DFT results

Formula; Space group; Case; Theory; Remark; Result; measured
3C-silicon carbide; F-43m; +1% uniaxial strain along [001]; GFN1-xTB (tight binding); -; average volume per atom 11.3 Å3/atom; unstrained SiC (F-43m): volume = 10.35 Å³/atom (diffraction)
ScTaS4; P2; -; DFT-r2SCAN; -; average volume per atom 22.5 Å3/atom; -
α-tin(II) selenide; -; -; r2SCAN+rVV10; -; heat of formation -0.48 eV atom⁻¹; formation enthalpy = -88.6 kJ/mol
GdH8Hf3; Pm-3m; -; DFT-r2SCAN; -; "mass density 10.33 g cm⁻³; signed distance to the hull of all other phases (positive above) 22 meV/atom; cohesive energy per atom 4.05 eV atom⁻¹; total DOS at the Fermi energy 0.25 per eV per atom"; -
cubic BAs; F-43m; at 12 GPa; DFT-PBEsol; -; "a-axis lattice constant 4.653 Å; mass density 5.653 g cm⁻³; average nearest-neighbor distance ⟨dNN⟩ 2.015 Å; shortest As–neighbor distance in the first coordination shell 2.015 Å; maximum first-shell bond length around arsenic 2.015 Å; volume change -7.106 %"; "BAs (F-43m) at ambient pressure: a = 4.78 Å (powder X-ray diffraction); BAs (zincblende, F-43m) at ambient pressure: density = 5.22 g/cm³ (300 K)"
Mo3N4V; P-6m2; -; DFT-r2SCAN; -; heat of formation -0.65 eV atom⁻¹; -
ordered Ta0.5Nb0.5C; P-6m2; -; PET-MAD-S 1.6 (machine-learned potential); -; "elastic stiffness coefficient c44 127.1 GPa; Poisson's ratio (Hill) 0.307; vL (polycrystal) 6.422 km/s; transverse wave speed cT in a polycrystalline solid 3.388 km/s; Debye temperature from elastic wave velocities 478.5 K"; -
TlAsS4; Pnc2; -; DFT-HSE06; -; calculated Eg^dir 1.14 eV; -
manganese(II) carbonate; Pnma; -; r2SCAN+U; -; "mass density 3.84 g cm⁻³; signed distance to the hull of all other phases (positive above) 133 meV/atom"; MnCO3 (hexagonal, R-3c): density = 3.7 g/cm³ (298 K)
2H-CuScO2; P63/mmc; -3% biaxial strain in the (0001) plane; GW (G₀W₀@PBE); -; calculated direct band gap 3.448 eV; unstrained CuScO2 (3-layer polytype, R-3m): optical gap = 3.88 eV (powder, UV-vis absorption spectra)
TiSn3S7Se; P3m1; -; PET-OMat-S+D3(BJ) (machine-learned potential); -; frequency of the lowest Γ-point optical mode (negative values denote imaginary frequencies) 14.26 cm-1; -
ordered Sc0.5Ga0.5N; R3m; -; DFT-PBEsol; -; electron effective mass 0.22 m_e; -
Ba3SnN; P4/mmm; -; DFT-r2SCAN; -; average volume per atom 34.0 Å3/atom; -
ordered AgI0.5Cl0.5; R-3m; -; r2SCAN+rVV10; -; "mass density 6.47 g cm⁻³; signed distance to the hull of all other phases (positive above) 24 meV/atom; cohesive energy per atom 2.72 eV atom⁻¹"; -
AlB2-type ZrB2; P6/mmm; -; DFT-r2SCAN; without LO-TO splitting; ω_max(Γ) 776 cm-1; -
α-lithium metaaluminate; -; -; HSE06@PBE; -; calculated direct band gap 8.384 eV; -